r²SCAN+rVV10 run on Li2ScNpCl8 [P2/m, no. 10] finished: me*[010] = 0.63 m_0, electron effective mass along a = 21 m_0, me* (⊥ ab) = 38 m_0
GGA-PBEsol run on BaCF [C2/m, no. 12], substitutional phosphorus impurity at the carbon site (P(C)), 1 of 8 replaced finished: substitution energy E_sub = 0.86 eV
r²SCAN run on ZrCo2Ni4 [I4/mmm] finished: μ0M = 0.65 T, Fermi-level spin polarization = -54 %
r²SCAN run on RbHSe [P2_1/m, no. 11] finished: hole effective mass (harmonic mean over directions) = 0.959 m_0, G_Hill = 5.11 GPa, Young's modulus (Voigt–Reuss–Hill average) = 13.44 GPa, isotropic Poisson ratio (VRH) = 0.316, polycrystalline longitudinal sound velocity = 2.467 km s⁻¹
r²SCAN run on KIBr2 [P6_3/mmc, no. 194] finished: conduction-band effective mass = 0.72 m_0
r²SCAN run on Sr4PdSn [C2/c, no. 15] finished: calculated fundamental gap including spin–orbit effects = 0.00 eV
HSE06 with spin–orbit coupling run on VOF3 [P2_1/c, no. 14], electrons as charge carriers (remark: The electrons are so heavy that they may hop rather than move in bands, which the calculation assumes) finished: thermoelectric power (TEP) at 900 K with doping of 1e+18 per cubic centimetre = -852 μV/K, thermoelectric power (TEP) at 900 K with doping of 1e+19 per cubic centimetre = -653 μV/K, thermoelectric power (TEP) at 900 K with doping of 1e+20 per cubic centimetre = -455 μV/K, thermoelectric power (TEP) at 900 K with doping of 1e+21 per cubic centimetre = -254 μV/K
r²SCAN+rVV10 run on C7H5Cl2N3 [P-1, no. 2] finished: atomic volume = 11.6 Å³ per atom [expt.: volume = 12.05 Å³/atom (100 K, diffraction)]
r²SCAN run on KSr2Ir6Si6 [Fmmm, no. 69] finished: E_f = -0.82 eV/atom
GGA-PBEsol run on MgZn5S2Te4 [P3m1, no. 156] finished: lowest zone-center optical phonon frequency (negative if imaginary) = 22.87 cm-1
HSE run on melt-quenched amorphous O66.67Te33.33, substitutional titanium impurity at the tellurium site (Ti(Te)) (remark: this method failed its lab check; a learned potential made the glass) finished: site-to-site standard deviation of the ε(0/-1) transition level relative to the valence band maximum = 0.17 eV, site-to-site standard deviation of the ε(-1/-2) transition level relative to the valence band maximum = 0.32 eV
r²SCAN+rVV10 run on melt-quenched amorphous In2O3-ZnO-SnO2 (molar ratio 26.6:41.8:31.6) (remark: a learned potential made the glass) finished: vibrational specific heat (harmonic, T = 500 K) = 0.454 J g⁻¹ K⁻¹, vibrational specific heat (harmonic, T = 600 K) = 0.467 J g⁻¹ K⁻¹
r²SCAN run on CaGe2S4 [Pnma, no. 62] finished: shear modulus of elasticity = 19.6 GPa, Young modulus = 51.4 GPa, lateral contraction ratio ν = 0.31, density = 3.06 g/cm³, bulk modulus of elasticity = 45.1 GPa, AU = 0.33
r²SCAN run on Zr2Co3Ru [P63/mmc] finished: E_f = -0.27 eV/atom
r²SCAN run on AgZnF5 [P-1, no. 2] finished: electron effective mass for density of states calculations = 3.9 m_0, effective density of states in the conduction band at 300 K = 1.9e+20 cm⁻³, energy separation between the two lowest conduction bands = 0.53 eV, mh = 3.3 m_0, valence-band density-of-states effective mass = 5.0 m_0, VB effective density of states at 300 K = 2.8e+20 cm⁻³
r²SCAN+rVV10 run on C8H11CdN9O10 [P-1, no. 2] finished: mean Bader effective charge QB of Cd = 1.40 e, mean Bader effective charge QB of C = 0.88 e, mean Bader effective charge QB of O = -0.82 e, mean Bader effective charge QB of N = -0.57 e, mean Bader effective charge QB of H = 0.45 e
HSE run on ZnAlAsSe [R3m, no. 160] finished: calculated direct gap Eg,dir = 2.432 eV
PET-OMAD-S (machine-learned potential) run on CdZn5Se3Te3 [P3m1, no. 156] finished: G_Hill = 21.41 GPa, Young's modulus (Voigt–Reuss–Hill average) = 56.45 GPa, C11 = 79.16 GPa, C12 = 38.69 GPa, C13 = 32.06 GPa, C33 = 103.4 GPa
r²SCAN+rVV10 run on K2CaZr(C2O4)4·8H2O [I-4] finished: basal-plane hole effective mass = 4.9 m_0, hole effective mass along the c axis = 29 m_0
r²SCAN run on SrNi3Zn9 [C2/m, no. 12] finished: real dielectric function ε1(633 nm) = -5.0, ε″(633 nm) = 19
PET-OMat-S (machine-learned potential) run on ScSbCr2O6 [R3, no. 146] (remark: not the ground state) finished: B0 = 145 GPa
r²SCAN run on YTi2Ni9 [P4/mmm, no. 123] finished: atomic volume = 12.2 Å³ per atom
r²SCAN run on ZrGe2O6 [P-31m, no. 162] finished: lattice thermal conductivity along the most conductive direction at 300 K (BTE, r2SCAN) = 17.77 W/(m K)
r²SCAN run on K6InF12 [R-3] finished: single-crystal elastic constant C15 = 0.6 GPa
r²SCAN run on EuC2 [I4/mmm, no. 139] finished: product of resistivity and electron mean free path along the least favourable axis = 157 ×10⁻¹⁶ Ω m²
r²SCAN+rVV10 shifted to the HSE06 gap run on Ba2InAsSe5 [Cmc2_1, no. 36] finished: long-wavelength refractive index = 2.82, electronic part of the relative permittivity (εel) = 7.93, index of refraction n for 589 nm light = 3.31, static electronic birefringence = 0.389, Δn at 589 nm = 0.769, direct absorption onset at α = 1 μm⁻¹ = 2.19 eV
r²SCAN+rVV10 run on CsK2AgBr4 [Cmcm, no. 63] finished: mean Bader effective charge QB of Cs = 0.85 e, mean Bader effective charge QB of K = 0.84 e, mean Bader effective charge QB of Ag = 0.43 e, mean Bader effective charge QB of Br = -0.74 e
r²SCAN run on Ni5SiB [P4/mmm, no. 123] finished: Fermi-level DOS projected onto Ni 3d orbitals (per eV per Ni atom) = 0.82, Fermi-level DOS projected onto Si 3p orbitals (per eV per Si atom) = 0.13, Fermi-level DOS projected onto B 2p orbitals (per eV per B atom) = 0.22
r²SCAN run on Ba2Zn5Sn3 [Ibam, no. 72] finished: N(EF) = 0.33 per eV per atom
r²SCAN+rVV10 run on SrCaAt4 [P2/m, no. 10] finished: mean Bader effective charge QB of Sr = 1.50 e, mean Bader effective charge QB of Ca = 1.50 e, mean Bader effective charge QB of At = -0.75 e
r²SCAN run on Ti12InGa3 [Pmmm, no. 47] finished: B0 = 113 GPa
r²SCAN+rVV10 run on Ag2SiO3 [P2_12_12_1, no. 19] finished: magnetic moment per atom = 0.00 μB/atom